First-principles data

1. La2Ir3PdAl4 in P-4m2: r2SCAN meta-GGA incompressibility 130 GPa
2. inverse spinel magnesium ferrite in Imma, no. 74: revPBE incompressibility 149 GPa; vs experimental value: MgFe2O4 (spinel, Fd-3m): bulk modulus 170.5 GPa (300 K, powder XRD equation of state)